compound	symmetry	functional	heat capacity C$_v$ at 50 K [J/(mol K)]	heat capacity C$_v$ at 100 K [J/(mol K)]	heat capacity C$_v$ at 200 K [J/(mol K)]	heat capacity C$_v$ at 298 K [J/(mol K)]	heat capacity C$_v$ at 600 K [J/(mol K)]	heat capacity C$_v$ at 1000 K [J/(mol K)]	measured
vacancy-ordered double perovskite Cs$_2$WCl$_6$	-	r²SCAN+U+rVV10	97.2	158.4	200.7	213.3	221.4	223.2	-
RhNbO4	P2/c	r2SCAN	10.8	37.2	84.0	110.4	137.4	145.2	-
AcBrClF	R3m	r²SCAN+rVV10	36.4	66.8	88.0	94.0	98.4	99.2	-
K$_2$Sn$_2$Si$_2$O$_7$	P$\bar{3}$m1	r2SCAN	57	124	198	239	292	312	-
Nb$_4$NiP	P4/mcc	r2SCAN	26.4	79.2	123.6	136.8	146.4	148.2	-
YScO$_2$(O$_2$)	Cm	r2SCAN	9.0	38.4	89.4	114.0	138.6	145.2	-
VSF$_3$	P2$_1$/c	r²SCAN+U	22.0	54.0	88.5	104.0	118.5	122.5	-
RbAgThSe$_3$	Cmcm	r²SCAN+rVV10	73.8	119.4	141.0	145.8	148.8	149.4	-
La$_2$MgNbO$_6$	P2$_1$/c	r2SCAN	33	88	166	202	236	244	-
In	I4/mmm	r2SCAN	19.2	23.2	24.5	24.7	24.9	24.9	heat capacity = 27.4 J/(mol K) (body-centred tetragonal, 293 K)
Ba4O3	P-43m	r²SCAN+rVV10	67.9	113.4	151.2	163.1	171.5	173.6	-
O3-type NaCrS2	R-3m	r2SCAN	13.2	46.0	79.6	89.6	97.2	98.8	-
ordered Sr$_{0.2}$Ca$_{0.8}$Te	I4/mmm	r²SCAN+rVV10	22.2	38.6	46.6	48.4	49.4	49.8	-
Sr$_3$NF$_3$	Pm$\bar{3}$m	r2SCAN	42.0	99.4	145.6	160.3	170.8	172.9	-
Mg<sub>2</sub>MnO<sub>6</sub>W	R3	r²SCAN+U	20	66	145	187	230	242	-
RuAsP	Pmn2$_1$	r2SCAN	7.8	30.0	55.8	65.1	72.3	73.8	-
BaZnSi	P6$_3$/mmc	r2SCAN	29.4	52.5	67.2	71.1	73.8	74.4	-
chalcopyrite AgGaTe$_2$	-	r²SCAN+rVV10	48.0	76.8	92.8	96.4	98.8	99.6	-
MnSb$_2$F$_{12}$	P$\bar{1}$	r²SCAN+U+rVV10	74	158	255	303	352	366	-
Gd$_3$Sc$_5$O$_{12}$	Ia$\bar{3}$d	r2SCAN	60	166	318	392	466	486	-
pseudobrookite Fe$_2$TiO$_5$	-	r²SCAN+U	14.4	53.6	117.6	151.2	184.8	193.6	heat capacity = 164.3 J/(mol K) (pseudobrookite, 298 K)
Ca3(BO3)2	R-3c	r2SCAN	23	76	147	185	238	258	heat capacity = 187.9 J/(mol K) (298 K)
tavorite LiFe(SO$_4$)F	P$\bar{1}$	r²SCAN+U	24.0	61.6	110.4	138.4	176.0	189.6	-
Pb8MnSi6O21	R-3c	r²SCAN+U	191	349	544	659	810	864	-
RbH$_3$P$_2$O$_6$	P$\bar{1}$	r2SCAN	49	85	132	164	228	264	-
Na4NpO5	I4/m	r2SCAN	31	92	174	208	237	245	heat capacity = 219 J/(mol K) (polycrystal, 298.15 K, relaxation calorimetry)
Mg$_2$GaCr$_3$S$_8$	R$\bar{3}$m	r2SCAN	43	144	265	307	337	344	-
ZnScGaO$_4$	Imma	r2SCAN	14.7	48.3	104.3	133.7	162.4	170.1	-
CoP3	Im-3	r2SCAN	4.0	24.0	62.4	79.6	94.0	97.6	-
As$_2$TeSe$_2$	C2/m	r²SCAN+rVV10	53.5	93.5	115.0	120.0	123.5	124.5	-
CsBiSiS$_4$	P2$_1$/c	r²SCAN+rVV10	60.2	102.2	140.7	156.1	169.4	172.9	-
NH$_4$Ni(HCO$_2$)Cl$_2$	C2/c	r²SCAN+U+rVV10	35	88	140	163	206	241	-